First-principles data

| Compound | Space group | System | Method | Remark | Result | observed |
|---|---|---|---|---|---|---|
| RbKBr2 | Fm-3m | - | r2SCAN+rVV10 | - | net moment 0.0 μB per atom | - |
| K4WO4Te | P3m1 | - | r2SCAN+rVV10 | - | density 3.59 g/cm³; cohesive energy 4.58 eV/atom | - |
| YRu3B2 | P6/mmm | - | DFT-r2SCAN | - | density 8.76 g/cm³; energy above competing phases 9 meV/atom; cohesive energy 6.40 eV/atom; states at Fermi level 0.60 per eV per atom | - |
| ScCrH4 | P4/mmm | - | DFT-r2SCAN | - | volume 8 Å³ per atom | - |
| Zn4TeSe3 | P-43m | In incorporated on the Zn sublattice (InZn), 1/16 substitution | DFT-PBE | - | calculated widest gap near the Fermi level 0.583 eV; calculated gap between filled and empty levels 0.000 eV | - |
| C | R-3m | +1.2% biaxial strain in the (0001) plane | GFN1-xTB (tight binding) | - | volume 9 Å³ per atom | unstrained C (Fd-3m): volume 5.67 Å³/atom (323 K, diffraction) |
| Rh3HgInS2 | R-3m | - | DFT-r2SCAN | - | energy of formation -0.4 eV per atom | - |
| GeBi2Te4 | R-3m | two-dimensional (2D) nanosheet, number of layers: 1 | rev-vdW-DF2 | - | cleavage energy 0.3 J/m² | - |
| NaAuSe | Cmcm | - | r2SCAN+rVV10 | - | volume 24 Å³ per atom | - |
| Li3NiF5 | Cm | - | r2SCAN+U | - | energy of formation -2.9 eV per atom | - |
| MgCdFe4O8 | F-43m | - | r2SCAN+U | - | net moment 0.0 μB per atom | - |
| KInS2 | R-3m | start: r²SCAN | G₀W₀@r2SCAN | - | least direct gap by G0W0 from r2SCAN 3.43 eV; excess of the least direct gap over the band gap by G0W0 from r2SCAN 0.18 eV | - |
| Sc2CuAu | P4/mmm | - | DFT-r2SCAN | doubtful: the cell and its end members may not have kept one structure | energy of mixing from ScAu and ScCu in the Pm-3m structure -2.521 meV/atom | - |
| Na2AgAs | Cmcm | - | r2SCAN+rVV10 | - | volume 22 Å³ per atom | Na2AgAs (C2221): volume 22.60 Å³/atom (diffraction) |
| Cs2PdI6 | I4/mmm | - | r2SCAN+rVV10 | - | density 5.20 g/cm³; energy above competing phases 16 meV/atom; cohesive energy 2.56 eV/atom | - |
| xenotime YPO4 | - | - | DD-RSH-CAM with spin-orbit coupling | - | calculated band gap 10.0 eV | optical gap 8.55 eV (powder, 7 K, exciton peak in VUV luminescence excitation spectrum) |
| MgCo2S4 | Fd-3m | - | DFT-r2SCAN | - | density 3.87 g/cm³; energy above competing phases 71 meV/atom; cohesive energy 4.06 eV/atom | - |
| monoclinic HfO2 | P21/c | - | r2SCANh | - | calculated band gap 5.5 eV | band gap 6.0 eV (monoclinic, approximate) |
| alpha-Zr2N2S | - | -1.5% biaxial strain parallel to (0001) | CHGNet 0.3.0 (machine-learned potential) | - | volume 15 Å³ per atom | unstrained Zr2N2S (P-3m1): volume 14.43 Å³/atom (diffraction) |
| HfMo2N | P4/nmm | - | DFT-r2SCAN | - | shear modulus 137 GPa; Young's modulus 351 GPa | - |
| δ-TaNi3 | - | - | DFT-r2SCAN | - | volume 12 Å³ per atom | volume 12.22 Å³/atom (diffraction) |
| LaPd2Pb | P4/mmm | - | PET-OMAD-S (machine-learned potential) | doubtful: the cell and its end members may not have kept one structure | energy of mixing from LaPb3 and LaPd3 in the Pm-3m structure -8.797 meV/atom | - |
| KSb3O4Cl2 | Amm2 | - | DFT-HSE06 | - | calculated least direct gap 3.26 eV | - |
| Mg2CaCl6 | C2/m | two-dimensional (2D) nanosheet, 2 monolayers | PBE+D3(BJ) | - | cleavage energy 0.2 J/m² | - |